Q: What does PET-OMat-S+D3(BJ) (machine-learned potential) give for YScIn2N4 [#160]?
A: The minimum optical phonon frequency ω_min at the Γ point (imaginary modes negative) is 88.32 cm⁻¹, the mean phonon thermal conductivity κ_ph at a temperature of 300 K is 7.240 W/(m K), the phonon thermal conductivity κ_ph in the plane normal to c at 300 K is 8.030 W/(m K) and the mean phonon thermal conductivity κ_ph at 300 K, excluding phonon-isotope scattering is 7.243 W/(m K).

Q: What does r2SCAN meta-GGA give for RbIrO2 [#166]?
A: The ρ is 9.32 g cm⁻³, the energy above the convex hull of competing phases is 103 meV per atom and the cohesion energy is 4.42 eV atom⁻¹.

Task: estimate the PBE+D3(BJ) result for a 2D sheet of NbSe2 [#194] (4 layers).
Answer: cleavage energy 0.67 J/m^2

Task: estimate the r2SCAN+rVV10 result for KOsO2F2 [#20].
Answer: ρ 6.45 g cm⁻³, energy above the convex hull of competing phases -9 meV per atom and cohesion energy 4.82 eV atom⁻¹

Task: estimate the r2SCAN meta-GGA result for TiTeS [#156].
Answer: smallest unscreened plasma frequency for any polarisation direction 0.19 eV, intraband plasma frequency maximised over crystal directions 2.11 eV, Fermi velocity (RMS average) 2.45 10⁵ m/s, ρλ 47.5 10⁻¹⁶ Ω m², (ρλ)_min (best transport axis) 32.0 10⁻¹⁶ Ω m² and degree of current spin polarization (negative when minority-spin dominated) 0.0 %

Q: What does r2SCAN meta-GGA give for LaAuAl [#44]?
A: The energy above the convex hull of competing phases is -18 meV per atom and the N(E_F) is 0.52 per eV per atom.

Task: estimate the r2SCAN meta-GGA result for KInO2 [#166].
Answer: V/N 14.5 Å³ per atom

Q: What does vdW-DF3-opt2 give for Mg5O4F2 [#164]?
A: The ρ is 3.38 g cm⁻³ and the energy above the convex hull of competing phases is 38 meV per atom.

Task: estimate the GW (G₀W₀@PBEsol) result for SrTiO3 [P4mm].
Answer: calculated lowest direct bandgap 3.856 eV
In the lab, SrTiO3 (Pm-3m) shows a smallest direct gap of 3.74 eV (photoelectrolysis quantum efficiency).

Q: What does r2SCAN meta-GGA give for W3O6(BO3)2 [Cm]?
A: The V/N is 13.8 Å³ per atom.

Q: What does anisotropic Eliashberg theory in PBEsol give for Ba5Ga [#123]?
A: The superconducting transition temperature from anisotropic Eliashberg theory is 2.7 K.

Q: What does r2SCAN+rVV10 give for Rb2NaRhF6 [#225]?
A: The magnetization M is 0.00 μB/atom.

Task: estimate the r2SCAN meta-GGA result for AgCdVO4 [#63].
Answer: V/N 13.5 Å³ per atom
Measurements on AgCdVO4 (Pnma) find a volume of 13.29 Å³/atom (diffraction).

Q: What does r2SCAN meta-GGA give for the (111) surface of AuCu3-type YSn3 [Pm-3m] (10.7 Å film) (remark: doubtful)?
A: The mean density of states in a window of roughly ±0.2 eV centred on E_F is 0.468 states/eV per atom.

Q: What does r2SCAN+D3(BJ) give for BrF3 [Cmc21] (+1% biaxial strain in the (001) plane)?
A: The calculated lowest direct bandgap is 2.724 eV.

Q: What does r2SCAN+rVV10 give for Ba2NH [#166]?
A: The V/N is 23.0 Å³ per atom.

Task: estimate the r2SCAN+D4 result for LiNbO2 [#194].
Answer: V/N 9.4 Å³ per atom
When LiNbO2 (P63/mmc) is measured, the volume is 9.66 Å³/atom (diffraction).

Q: What does r2SCAN meta-GGA give for KAu3(CN)4 [#166]?
A: The ρ is 5.05 g cm⁻³, the energy above the convex hull of competing phases is 256 meV per atom and the cohesion energy is 4.93 eV atom⁻¹.

Q: What does r2SCAN meta-GGA give for Na2BiF5 [#38]?
A: The ρ is 5.17 g cm⁻³.

Q: What does r2SCAN+rVV10, averaged at 300 K give for In3AsSe3 [#25]?
A: The mean hole effective mass m_h* is 0.90 mₑ.

Q: What does r2SCAN meta-GGA give for NaLuSe2 [#166]?
A: The r2SCAN electronic dielectric constant is 5.49.

Task: estimate the DFT-LDA result for wurtzite BP [P63mc] (at 1.5 GPa).
Answer: V/N 11.2 Å³ per atom
Measurements on BP (F-43m) at ambient pressure find a volume of 11.68 Å³/atom (diffraction).

Q: What does r2SCAN meta-GGA give for V8Al4C3N [#164]?
A: The ρ is 5.00 g cm⁻³, the energy above the convex hull of competing phases is 9 meV per atom, the cohesion energy is 5.63 eV atom⁻¹ and the N(E_F) is 0.58 per eV per atom.

Task: estimate the GGA-PBE result for AgCuAu3Sn3 [#6].
Answer: mean density of states in a window of roughly ±0.4 eV centred on E_F 0.410 states/eV per atom